Computed values

[PET-OMAD-S (machine-learned potential)] Al2GaN3 (space group #156): elastic tensor component C44 = 94.95 GPa, polycrystalline Poisson's ratio ν (Hill average) = 0.259, empirical Vickers hardness estimate = 16.50 GPa, polycrystalline P-wave velocity = 8.889 km/s, speed of sound (shear waves, polycrystal) = 5.071 km/s, Θ_D (elastic) = 759.3 K
[PET-OMAD-S (machine-learned potential)] C3HfTi2 (space group #139): elastic tensor component C44 = 138.1 GPa, polycrystalline Poisson's ratio ν (Hill average) = 0.225, polycrystalline P-wave velocity = 7.605 km/s, speed of sound (shear waves, polycrystal) = 4.530 km/s, Θ_D (elastic) = 675.6 K
[PET-OMAD-S (machine-learned potential)] 2H-SZn, external pressure of 2.5 GPa: elastic tensor component C44 = 28.76 GPa, polycrystalline Poisson's ratio ν (Hill average) = 0.325, polycrystalline P-wave velocity = 5.553 km/s, speed of sound (shear waves, polycrystal) = 2.826 km/s, Θ_D (elastic) = 355.6 K; vs experimental value: SZn (F-43m) at ambient pressure: longitudinal speed of sound 5.398 km/s (295 K, Voigt-Reuss-Hill average of measured elastic constants); SZn (P63mc) at ambient pressure: C44 28.6 GPa, Poisson's ratio 0.31 (single crystal); SZn (sphalerite, F-43m) at ambient pressure: transverse speed of sound 2.56 km/s; SZn (zincblende, F-43m) at ambient pressure: Debye temperature 315 K
[PBEsol] Ca3Cl3Sb (space group #221): elastic tensor component C44 = 15.92 GPa, polycrystalline Poisson's ratio ν (Hill average) = 0.237, polycrystalline P-wave velocity = 4.801 km/s, speed of sound (shear waves, polycrystal) = 2.818 km/s, Θ_D (elastic) = 302.1 K
[PET-OMat-S (machine-learned potential)] Hf2MoN4Ti (space group #139): elastic tensor component C44 = 72.63 GPa, polycrystalline Poisson's ratio ν (Hill average) = 0.322, polycrystalline P-wave velocity = 6.269 km/s, speed of sound (shear waves, polycrystal) = 3.214 km/s, Θ_D (elastic) = 484.2 K
[PET-OMAD-S (machine-learned potential)] SbTe2Tl (space group #166): elastic tensor component C44 = 30.28 GPa, polycrystalline Poisson's ratio ν (Hill average) = 0.276, polycrystalline P-wave velocity = 2.762 km/s, speed of sound (shear waves, polycrystal) = 1.537 km/s, Θ_D (elastic) = 160.1 K
[PBEsol] rock-salt ScS (space group Fm-3m), at 2.5 GPa: elastic tensor component C44 = 36.50 GPa, polycrystalline Poisson's ratio ν (Hill average) = 0.277, polycrystalline P-wave velocity = 7.333 km/s, speed of sound (shear waves, polycrystal) = 4.073 km/s, Θ_D (elastic) = 528.8 K
[LDA] rock salt SeY (space group #225): elastic tensor component C44 = 16.30 GPa, polycrystalline Poisson's ratio ν (Hill average) = 0.318, polycrystalline P-wave velocity = 4.849 km/s, speed of sound (shear waves, polycrystal) = 2.507 km/s, Θ_D (elastic) = 296.1 K